Computed values

Q: What does HSE06 hybrid DFT give for rock-salt CaTe (space group Fm3̄m)?
A: The computed smallest direct gap is 3.53 eV, the calculated density is 4.29 g cm⁻³ and the energy above the convex hull of competing phases is -953 meV/atom.
When CaTe (Fm-3m) is measured, the density is 4.33 g/cm³ (B1).

Task: estimate the r2SCAN meta-GGA result for Be1 Eu1 F5 Li1 (space group P3).
Answer: computed smallest direct gap 2.07 eV

Q: What does HSE06 hybrid DFT give for Pr2O3 (space group R-3c) (remark: 4f levels left out)?
A: The computed smallest direct gap is 5.55 eV.

Q: What does DFT (PBE) give for GaAl3O6 (space group Pc)?
A: The computed smallest direct gap is 4.60 eV.
In experiments on GaAl3O6 (alloy, R-3c), the band gap is 7.88 eV (film, XPS energy-loss onset).

Q: What does HSE06 hybrid DFT give for Bi1 Na1 P2 S6 (space group R3)?
A: The computed smallest direct gap is 3.14 eV.

Task: estimate the r2SCAN meta-GGA result for As2 H1 Na1 Sr2 (space group P3m1).
Answer: computed smallest direct gap 1.36 eV

Q: What does HSE06 hybrid DFT give for Ag2Se (space group Pbcm)?
A: The computed smallest direct gap is 2.25 eV.
Experiment gives Ag2Se (P212121) a band gap of 0.2 eV (polycrystal).

Task: estimate the HSE06 hybrid DFT result for CsTaF6 (space group R-3).
Answer: computed smallest direct gap 8.74 eV and calculated density 4.41 g cm⁻³

Task: estimate the DFT (PBE) result for Ag1 Bi2 Cl1 S3 (space group P2₁/m).
Answer: computed smallest direct gap 1.25 eV

Task: estimate the HSE06 hybrid DFT result for C1 F2 Gd2 (space group P3̄m1).
Answer: computed smallest direct gap 1.89 eV and calculated density 7.78 g cm⁻³

Q: What does r²SCAN+U give for Cu1 Mn1 Na1 O4 (space group C2/m)?
A: The computed smallest direct gap is 1.66 eV.

Task: estimate the HSE06 hybrid DFT result for Li2GaAlSi2 (space group P-4m2).
Answer: computed smallest direct gap 0.62 eV, calculated density 2.71 g cm⁻³ and energy above the convex hull of competing phases 8 meV/atom

Q: What does HSE06 hybrid DFT give for H1 Li1 O1 (space group P2₁3)?
A: The computed smallest direct gap is 6.46 eV.

Task: estimate the r²SCAN+U result for Lu2Mo2O7 (space group I41/a).
Answer: computed smallest direct gap 1.29 eV

Task: estimate the r²SCAN+rVV10 result for Na2AgAs (space group Cmcm).
Answer: computed smallest direct gap 1.01 eV

Q: What does r²SCAN+U give for Co1 O4 V1 (space group Imma)?
A: The computed smallest direct gap is 0.58 eV.

Task: estimate the HSE06 hybrid DFT result for B4 ZnO.
Answer: computed smallest direct gap 2.51 eV, calculated density 5.66 g cm⁻³ and energy above the convex hull of competing phases -961 meV/atom
When it is measured, the band gap is 3.2 eV (wurtzite) and the density is 5.68 g/cm³ (hexagonal (6mm), single crystal).

Q: What does HSE06 hybrid DFT give for Ag1 N2 Na1 O4 (space group Cm)?
A: The computed smallest direct gap is 3.72 eV.

Task: estimate the DFT (PBE) result for NaAuS (space group Fddd).
Answer: computed smallest direct gap 2.26 eV

Task: estimate the HSE06 hybrid DFT result for CaI2 (space group P-3m1).
Answer: computed smallest direct gap 5.20 eV

Task: estimate the DFT (PBE) result for Ga1 O6 Sr2 Ta1 (space group I4/m).
Answer: computed smallest direct gap 4.13 eV

Task: estimate the HSE06 hybrid DFT result for Ge1 O6 Si2 (space group C2).
Answer: computed smallest direct gap 6.68 eV

Q: What does r²SCANh give for Al1 N2 Na1 Zn1 (space group P3m1)?
A: The computed smallest direct gap is 1.77 eV, the calculated density is 4.02 g cm⁻³ and the energy above the convex hull of competing phases is 64 meV/atom.

Task: estimate the HSE06 hybrid DFT result for I2 Nb1 S2 (space group P1̄).
Answer: computed smallest direct gap 2.25 eV